crystal	symmetry	case	functional	remark	result	observed
Ac<sub>4</sub>O<sub>2</sub>S<sub>3</sub>F<sub>2</sub>	P-3m1	-	r²SCAN	-	distance to the next valence band 0.00 eV	-
Ga2Se3	I41md	-	r2SCAN+rVV10 and r2SCAN	-	largest shear thickness coupling k2 0.4 %; largest clamped film e31f 0.10 C/m²; largest harvesting figure 0.17 GPa	-
Sm<sub>2</sub>Mn<sub>3</sub>Cu<sub>9</sub>P<sub>7</sub>	P-6	-	r²SCAN	-	net moment without 4f moments 4.81 μB per formula unit; magnetisation without 4f moments 0.19 T; spin polarisation at Fermi level percent without 4f moments 2	-
Yb2NpO6	P42/mnm	-	r²SCAN	-	energy above hull 0.0 meV/atom; cohesive energy 6.14 eV/atom; density 8.87 g/cm³	-
CaTaO2N	Pmc21	at 300 K	r²SCAN	-	cubic forces at classical thermal displacements percent of harmonic 13; four phonon percent of heat carrying phonons scattering 7; tunnelling percent of conductivity 16	-
SnB<sub>2</sub>O<sub>3</sub>F<sub>2</sub>	P31m	-	r2SCAN+rVV10	-	bulk modulus 75 GPa	-
KYIn<sub>2</sub>I<sub>6</sub>	R3	S at the I position (S<sub>I</sub>) (2-fold site), 1-in-18 replacement	r2SCAN+rVV10	-	theoretical widest gap near the Fermi level 1.758 eV; theoretical gap between filled and empty levels 0.646 eV	-
Sr<sub>3</sub>SnBr<sub>4</sub>F<sub>4</sub>	P4mm	-	r²SCAN	-	electron density of states mass 0.89 m_e; effective density of conduction states at 300 K 2.1e+19 per cm³; distance to the next conduction band 1.89 eV; hole mass 1.3 m_e; hole density of states mass 2.9 m_e; effective density of valence states at 300 K 1.2e+20 per cm³	-
Na2ZnSiO4	Pc	holes	HSE06 + SOC	The holes are so heavy that they may hop rather than move in bands, which the calculation assumes	Seebeck coefficient at 600 K (doping 1e+18 per cm³) 821 μV/K; Seebeck coefficient at 600 K (doping 1e+19 per cm³) 623 μV/K; Seebeck coefficient at 600 K (doping 1e+20 per cm³) 425 μV/K; Seebeck coefficient at 600 K (doping 1e+21 per cm³) 229 μV/K	-
Ba3Zr2S7	I4/mmm	-	HSE06	-	theoretical band gap 1.24 eV	Ba3Zr2S7 (P42/mnm): band gap 1.28 eV (single crystal, 295 K, photoluminescence peak)
SrAgSn	P-6m2	-	r²SCAN	-	bulk modulus 44 GPa	-
SrLaAu<sub>2</sub>Sb<sub>2</sub>	P-3m1	-	OFR2	doubtful: it includes the strain energy of another functional's geometry	formation energy -0.97 eV per atom	-
glassy Se<sub>87</sub>P<sub>13</sub>	-	-	r2SCAN+rVV10	a learned potential made the glass; its conductivities tend to be high	Cahill-Pohl minimum thermal conductivity at 300 K 0.24 W/(m K); Cahill-Pohl minimum thermal conductivity at high temperature 0.25 W/(m K); longitudinal speed of sound 2.08 km/s; transverse speed of sound 1.10 km/s	-
rubidium monophosphide (RbP)	Pnma	-	r2SCAN+rVV10	-	mean Bader charge (Rb) 0.72 e; mean Bader charge (P) -0.72 e	-
Ag<sub>2</sub>MgSiSe<sub>3</sub>S	Cm	electrons in the conduction band	r2SCAN + SOC	-	Seebeck coefficient at 900 K (doping 1e+18 per cm³) -432 μV/K; Seebeck coefficient at 900 K (doping 1e+19 per cm³) -240 μV/K; Seebeck coefficient at 900 K (doping 1e+20 per cm³) -91 μV/K	-
Bi<sub>2</sub>Sn<sub>2</sub>S<sub>5</sub>	P-3m1	-	r2SCAN shifted to the HSE06 gap + SOC	-	refractive index at long wavelengths 4.83; electronic permittivity 23.3; refractive index at 589 nm 4.02; birefringence at long wavelengths 0.475; birefringence at 589 nm 0.134; onset of direct absorption at 1 per μm 0.52 eV	-